DFT results

1. Ca2CuAu3Al4 (space group P-4m2): r2SCAN meta-GGA volume-normalised absorption cross-section of a small spherical particle in water over 400–700 nm 26 μm²/μm³, volume-normalised absorption cross-section of a small spherical particle in water over 700–1350 nm 4.2 μm²/μm³
2. Sn2SeSO10 (space group C2): r2SCAN meta-GGA calculated density 4.377 g/cm³, average nearest-neighbor distance 1.667 Å, unit-cell edge length a 6.982 Å, b-axis lattice constant 8.546 Å, c 7.138 Å, lattice angle β of the conventional cell 115.1 °
3. LaIr4Ge2 (space group P42/mnm): r2SCAN meta-GGA cell volume per atom 17.1 Å³/atom
4. Ba2FePdO6 (space group Fm-3m): r2SCAN+U average Bader charge of Ba 1.59 e, average Bader charge of Fe 1.92 e, average Bader charge of Pd 1.53 e, average Bader charge of O -1.11 e
5. As_Ge or As_Si substitutional defect at the PtSi(110)/Si0.5Ge0.5(111) interface, areal density 1.25 × 10¹⁴ cm⁻²: r2SCAN meta-GGA (remark: a nearly equal site gives another shift; a lone dopant may differ; an idealized interface; this method failed its lab check) energy on the Si site in the first atomic layer of PtSi relative to the main interface site 0.00 eV, energy change on moving the impurity from the main interface site to the Si site in the bulk of PtSi 1.66 eV
6. strontium nitride fluoride (Sr2NF) (space group Fd-3m), conduction-band electrons: r2SCAN + SOC thermopower S with 1e+18 carriers/cm³ at 300 K -377 μV K⁻¹, thermopower S with 1e+19 carriers/cm³ at 300 K -189 μV K⁻¹, thermopower S with 1e+20 carriers/cm³ at 300 K -58 μV K⁻¹
7. KHO (space group P21): GGA-PBEsol (remark: doubtful: it relaxed to a cell whose proportions differ from the given one's by over 8%) cell volume per atom 13.2 Å³/atom; vs observed: KHO (P21/c): volume 14.04 Å³/atom (diffraction)
8. RbYGeS4 (space group P21/m): HSE06 hybrid DFT computed smallest direct gap 3.26 eV, computed SOC-corrected band gap 3.14 eV
9. half-Heusler YPdSb, Va_Y, defect formation energy minimized over growth conditions: r2SCAN with HSE06 band edges defect formation energy of the 0 charge state for E_F at the valence band edge 1.78 eV, defect formation energy of the -1 charge state for E_F at the valence band edge 1.79 eV, defect formation energy of the -2 charge state for E_F at the valence band edge 1.85 eV, defect formation energy of the -3 charge state for E_F at the valence band edge 1.98 eV
10. ordered Ba0.5Sr0.5Te (space group R-3m), +3% uniaxial strain parallel to [11-20]: r2SCAN+D3(BJ)-ATM lowest optical phonon frequency at Γ (imaginary shown as negative) 78.26 cm-1, mean electronic dielectric constant ε_∞ 5.364, long-wavelength refractive index n_∞ averaged over polarisation directions 2.316
11. Rb3Sc2F9 (space group R-3c): r2SCAN meta-GGA conduction-band effective mass 5.30 m_0
12. Ruddlesden-Popper strontium orthostannate (space group I4/mmm): r2SCAN meta-GGA dω_max/dP 12.2 cm-1/GPa, −d ln ω_max/d ln V 2.16, minimum mode Grüneisen parameter for frequencies at or above 50 cm-1 0.14, B 126 GPa; vs observed: bulk modulus 122 GPa (powder, synchrotron XRD in a diamond anvil cell)
13. thorium nitride bromide (ThNBr) (space group P4/nmm): r2SCAN+rVV10 hull distance 0.0 meV per atom, atomisation energy per atom 6.48 eV/atom, calculated density 8.52 g/cm³, ΔH_f (incl. SOC) -2.263 eV/atom
14. Rb3TlW2S8 (space group P-3m1): r2SCAN+rVV10 cell volume per atom 31.4 Å³/atom
15. Ca2Ti3O8 (space group C2/m), Al_Ti, 2a (0, 0, 0), allowed μ_i giving the lowest defect ΔH_f: r2SCAN with HSE06 band edges (remark: further charges may be stable) defect formation energy of the 0 charge state for E_F at the valence band edge 1.81 eV, defect formation energy of the -1 charge state for E_F at the valence band edge 2.82 eV
16. calcium hafnate (CaHfO3) (space group R-3), for T = 600 K: r2SCAN meta-GGA third-order force as a percentage of the second-order force for classical thermal displacements 20, four-phonon percentage of the total scattering rate of heat-carrying phonons 7, percentage of lattice thermal conductivity from wave-like tunnelling 10